Simulation summary

[vdW-DF3-opt2] covellite CuS: net magnetization = 0.00 μB/atom
[r2SCAN] Mn2FeB2 [Cmmm]: zz component of the B electric-field-gradient tensor in its principal axis system = 0.06 ×10²¹ V/m², EFG asymmetry parameter η at the B site = 0.02, magnitude of C_Q(B) = 0.057 MHz, highest nuclear quadrupole resonance frequency of boron = 0.029 MHz
[HSE06] Cu2GeSSe2 [Cmc21]: d_max from Cu to its first coordination shell = 2.469 angstrom
[r2SCAN] Co2Ni9Pd [P4/mmm]: Co 3d contribution to N(E_F) in states per eV per Co atom = 1.17, Ni 3d contribution to N(E_F) in states per eV per Ni atom = 1.01, Pd 4d contribution to N(E_F) in states per eV per Pd atom = 0.42
[r2SCAN+rVV10] Fr4InSbCl12 [P4/mmm]: calculated SOC-corrected band gap = 1.31 eV
[r2SCAN with HSE06 band edges] TiSnO4 [Cm], native Ti interstitial (Ti_i), under the most favorable growth conditions for the defect (remark: further charges may be stable): E_form at the VBM (q = +4) = -8.30 eV, E_form at the VBM (q = +3) = -5.57 eV
[optB88-vdW] Ge3SSeTe [P1], neutral Li at an interstitial site (Li_i), cell size N_atoms = 36: calculated largest energy gap near the Fermi level = 0.606 eV, calculated HOMO-LUMO gap = 0.000 eV
[r2SCAN] Co8Pd [I4/mmm]: mass per unit volume = 9.38 g cm⁻³, cohesive energy of the solid = 4.62 eV per atom, D(E_F) = 0.69 per eV per atom
[r2SCAN] Sc2MnB6 [Pbam]: largest spin magnetic moment in an atom-centered sphere = 1.62 μB, ΔE (lowest non-altermagnetic order minus lowest altermagnetic order) = -34 meV per magnetic atom
[r2SCAN] AuGe13Si17P [P1]: Si 3p PDOS per atom integrated over occupied states = 2.7, mean energy of the filled silicon 3p states measured from the Fermi level = -4.09 eV, P 3p PDOS per atom integrated over occupied states = 3.7, mean energy of the filled phosphorus 3p states measured from the Fermi level = -4.38 eV
[r2SCAN] La12Ga6C [R-3]: net magnetization = 0.06 μB/atom
[PBEsol] Mg2TaO3 [P-3m1]: average DOS within approximately ±0.4 eV of the Fermi level = 0.137 states/eV per atom, polycrystalline shear modulus in the Voigt-Reuss-Hill approximation = 118.0 GPa, Young's modulus E in the Hill approximation = 296.9 GPa, highest Γ-point phonon frequency of the simulation cell = 658.8 cm^-1, VRH Poisson's ratio = 0.258, aggregate compressional wave velocity V_P = 6.747 km s⁻¹
[r2SCAN+U] V3O3(PO4) [R3m]: E_hull = 20 meV per atom, mass per unit volume = 3.82 g cm⁻³
[LAK] perovskite KCoF3 [Pm-3m]: calculated E_g (direct) = 2.02 eV
[r2SCAN] Tutton salt Tl2Zn(SeO4)2·6H2O: heat of formation = -1.03 eV per atom
[HSE06] LiFeAlH6 [R3]: calculated energy band gap = 3.24 eV
[r2SCAN] Cs2RbIrO6 [Fm-3m]: polycrystalline shear modulus in the Voigt-Reuss-Hill approximation = 16.68 GPa, Young's modulus E in the Hill approximation = 43.77 GPa, single-crystal elastic constant C11 = 84.01 GPa, single-crystal elastic constant C12 = 16.18 GPa, single-crystal elastic constant C44 = 9.93 GPa
[r2SCAN+rVV10] Cs2PaCl2F4 [C2/m]: electron DOS mass m_de = 17 mₑ, effective conduction band density of states (300 K) = 1.7e+21 cm^-3, gap to the next-higher conduction band in the same spin channel = 0.17 eV, energy of the opposite-spin conduction band minimum above the CBM = 0.32 eV, hole density-of-states effective mass = 18 mₑ, N_V (300 K) = 1.9e+21 cm^-3
[r2SCAN+rVV10] Tl2PaU2S6 [C2/m]: effective mass of electrons = 2.30 mₑ
[SCAN] InB3N4 [P-43m], (111)-plane biaxial strain: -1%: calculated energy band gap = 3.76 eV
[r2SCAN+rVV10] LiSrSb [Pnma], at 600 K: median mean free path (MFP) of heat-conducting phonons = 12 nm, median group velocity of heat-carrying phonons = 2.0 km s⁻¹, median phonon lifetime (heat-carrying modes) = 6.0 ps
[r2SCAN] Nb3Mn2Al3 [Immm]: mean atoms-in-molecules (AIM) basin volume for Nb = 18.1 Å^3, mean atoms-in-molecules (AIM) basin volume for Mn = 15.0 Å^3, mean atoms-in-molecules (AIM) basin volume for Al = 14.3 Å^3
[rev-vdW-DF2] B2 RhGa [Pm-3m]: heat of formation = -0.64 eV per atom; vs measured: formation enthalpy = -146.4 kJ/mol, or -0.7587 eV/atom (powder, high-temperature direct synthesis calorimetry)
[r2SCAN] NaTmS2 [R-3m]: Frohlich constant for electrons = 1.87, stabilisation energy of the electron polaron = 73 meV, electron polaron effective mass = 0.80 mₑ, Fröhlich polaron coupling constant for holes = 2.24, binding energy E_pol of a hole polaron = 87 meV, polaron-renormalized hole effective mass = 1.5 mₑ